{"compound": "orthorhombic ordered In0.5Al0.5N", "space_group": "No. 33", "method": "DFT (r2SCAN)", "average static dielectric constant": 10.2, "average polar optical phonon (POP) energy [meV]": 83, "average phonon energy [meV]": 54}
{"compound": "chalcopyrite InCuS2", "measured": "static permittivity = 10.2 (4.2 K, exciton series in photoluminescence)", "method": "DFT (r2SCAN)", "average static dielectric constant": 12.2, "average polar optical phonon (POP) energy [meV]": 35, "average phonon energy [meV]": 23}
{"compound": "cubic GaSb", "measured": "static permittivity = 15.7 (300 K)", "method": "DFT (r2SCAN)", "average static dielectric constant": 16.3, "average polar optical phonon (POP) energy [meV]": 29, "average phonon energy [meV]": 18}
{"compound": "GaAlN2", "space_group": "Pmc21", "method": "DFT (r2SCAN)", "average static dielectric constant": 8.9, "average polar optical phonon (POP) energy [meV]": 100, "average phonon energy [meV]": 59}
{"compound": "monoclinic BeAs2", "space_group": "No. 15", "method": "DFT (r2SCAN)", "average static dielectric constant": 11.8, "average polar optical phonon (POP) energy [meV]": 53, "average phonon energy [meV]": 36}